alpha-Al₄SiC₄, +1.5% biaxial strain in the (0001) plane, other dimensions held; HSE06; calculated band-gap energy 1.94 eV [experiment: unstrained Al4SiC4 (hexagonal wurtzite-type Al4SiC4, P63mc): band gap 2.5 eV (phase modulated spectroscopic ellipsometry)]
α-PbO2 [Pbcn], (010) surface, 5.9 Å film; LDA; calculated band-gap energy 0.40 eV [experiment: bulk PbO2 (β, P42/mnm): optical gap 1.7 eV]